DFT results

Al 2p core electrons in CuPt-ordered GaAlAs2 (reference: aluminium, in space group 225) was studied in r²SCAN, where its binding energy EB (E_VBM = 0) equals 72.81 eV, its core-level shift equals 0.11 eV, its initial-state BE shift equals -0.50 eV and its core-hole screening contribution to the binding energy shift equals 0.61 eV.
Within GGA-PBEsol, Al3GaP2Bi2 in C2 is found to have a bulk modulus K of 61 GPa.
Br_{i} migration in tetragonal strontium titanium oxide in #140 (charge state -1) was studied in r²SCAN (remark: r2SCAN's barrier changed by +0.34 eV from the smaller supercell to the larger, so it may not be converged in the cell's size), where its three-dimensional migration energy equals 1.95 eV.
Within r²SCAN, LaYNi2Al4 in #38 is found to have a single-crystal elastic constant C44 of 39.5 GPa, a single-crystal elastic constant C55 of 53.2 GPa and a single-crystal elastic constant C66 of 89.0 GPa.
Within MGGAC, the point defect Zr_{Al} in theta-Al2Cu in #140 (25% Zr-doped) is found to have a density of states within about 0.4 eV of the Fermi energy of 0.436 states/eV per atom.
MoSi4C5 in #160 was studied in MACE-MPA-0 (machine-learned potential) (remark: without LO-TO splitting), where its highest phonon wavenumber at q = 0 (without LO–TO splitting) equals 851 1/cm.
Within r²SCAN, CrFe4Ga in #74 is found to have a Cr 3d PDOS at EF (states/eV/Cr atom) of 0.88, a Fe 3d PDOS at EF (states/eV/Fe atom) of 0.55, a Ga 4s PDOS at EF (states/eV/Ga atom) of 0.042 and a Ga 4p PDOS at EF (states/eV/Ga atom) of 0.15.
Within r²SCAN, an a-Ga0.8Ho0.2O1.5/GaN stack (remark: a learned potential made the glass) is found to have a density of the insulating layer of 5.713 g/cc and a gate dielectric optical permittivity ε_opt of 3.417.
Within r2SCAN+rVV10, non-crystalline Si0.77Al0.13La0.1O1.89 (remark: a learned potential made the glass; the cells have voids) is found to have a specific heat capacity in the harmonic approximation at 100 K of 0.237 J/(g K), a specific heat capacity in the harmonic approximation at 150 K of 0.367 J/(g K), a specific heat capacity in the harmonic approximation at 200 K of 0.476 J/(g K), a specific heat capacity in the harmonic approximation at 250 K of 0.566 J/(g K), a specific heat capacity in the harmonic approximation at room temperature of 0.641 J/(g K) and a specific heat capacity in the harmonic approximation at 400 K of 0.754 J/(g K).
Within r2SCAN+rVV10, TaSe2 (tantalum(IV) selenide) in #6 is found to have a V/N of 22.3 Å³ per atom. Experimentally, TaSe2 (P63/mmc) has a volume of 21.75 Å³/atom (diffraction).
GaBNP in #156 ((0001) biaxial strain, ε = -1.2%) was studied in GGA-PBEsol, where its V/N equals 11.5 Å³ per atom.
ZrRh5As in P4/mmm was studied in r²SCAN, where its plasma frequency ωp equals 4.67 eV, its root-mean-square Fermi velocity equals 4.51 ×10⁵ m/s, its product of resistivity and mean free path equals 11.6 ×10⁻¹⁶ Ω m², its smallest principal plasma frequency equals 4.45 eV, its max. plasma freq. equals 5.08 eV and its ρλ along the most favorable axis equals 9.82 ×10⁻¹⁶ Ω m².
Within r2SCAN + SOC, MgF2 (magnesium difluoride) in #205 is found to have a SO split-off energy of 0.036 eV, a hole-band spin splitting of 0.00 meV, a valence-band spin-splitting coefficient α of 0.00 eV Å, a conduction-electron spin splitting of 0.00 meV and a coefficient α of the linear-in-k spin splitting in the conduction band of 0.00 eV Å.
Within r²SCAN, Cu2RuO3 in #2 (remark: the magnetic order is undecided) is found to have a highest magnetic moment on any atom of 0.67 Bohr magnetons, a saturation magnetisation μ_0M_s of 0.17 T, an unsigned degree of spin polarisation at EF of 99 % and a lowest energy among non-FM spin configurations, referenced to FM of 2 meV per magnetic atom.
TaVAu10 in #44 was studied in HSE (remark: not the ground state; doubtful), where its formation energy referenced to the P-62m phases of TaAu5 and VAu5 equals 12.33 meV atom⁻¹.
MoNCl3 in P-1 was studied in r2SCAN+rVV10, where its hole eff. mass (18° from a) equals 4.0 m_e, its m*h (12° off [111]) equals 7.1 m_e and its m*h (19° off [01−1]) equals 13 m_e.
Within HSE, SrCa2MgF8 in #10 is found to have a high-frequency dielectric constant of 2.10, an index of refraction (n) of 1.45, a double refraction of 0.006, an optical reflectivity at photon energies below Eg of 0.034 and an electronic polarisability of 10.2 Å³ per formula unit.
Within r²SCAN, Th2Tl in #140 is found to have an absorptive part of the interband relative permittivity at 3 eV of 9.1 and an absorptive part of the interband relative permittivity at 5 eV of 9.3.
YScB4 in #191 was studied in r²SCAN, where its average interband contribution to Im(ε) in the 800–2500 nm range equals 3.3.
The neutral point defect V_{Ga} in Co3Ga3Ge in #166 (vs. pure elements, 28 atoms/cell) was studied in r²SCAN, where its E_f equals 1.51 eV.
Within r²SCAN, the (101) surface of TaNb4C4 in I4/m (ending in Nb over C and Nb) is found to have a WF of 3.29 eV.
Within r2SCAN+rVV10, La6SiSb2Se3 in #12 is found to have a mean net atomic charge of La from Bader analysis of 1.58 e, a mean net atomic charge of Si from Bader analysis of -1.93 e, a mean net atomic charge of Sb from Bader analysis of -1.65 e and a mean net atomic charge of Se from Bader analysis of -1.43 e.
HgZn3 in #194 was studied in r2SCAN+rVV10, where its volumetric mass density equals 9.81 g/cc, its energy relative to competing phases equals 83 meV atom⁻¹, its atomization energy per atom equals 1.37 eV per atom and its DOS at the Fermi level equals 0.23 per eV per atom.
Hf3Sn2S8 in #12 was studied in r²SCAN, where its modulus of elasticity in shear equals 19.5 GPa, its elastic modulus equals 47.7 GPa, its transverse contraction ratio equals 0.23, its volumetric mass density equals 5.28 g/cc, its bulk modulus B equals 22.5 GPa and its AU equals 2.1.